With DFT-HSE06, we obtain for Y2Ti3O9 [Pna2_1, orthorhombic] a calculated Eg^dir of 3.91 eV.
With DFT-r2SCAN, we obtain for La3ScN [Pm-3m, cubic] a min. optical phonon freq. at Γ (imag. as negative) of 73.65 cm-1, an electron-phonon coupling constant λ of 0.671 and an electronic MFP λe (T = 300 K) of 2.814 nm.
Calculations on NaBe2F5 [P321] with r2SCAN+rVV10 yield a cell volume per atom of 10.4 Å³/atom.
Calculations on rock-salt SrSe (-3% biaxial strain parallel to (001)) with WC yield a cell volume per atom of 28.2 Å³/atom. In the lab, unstrained SrSe (Fm-3m) shows a volume of 30.23 Å³/atom (diffraction).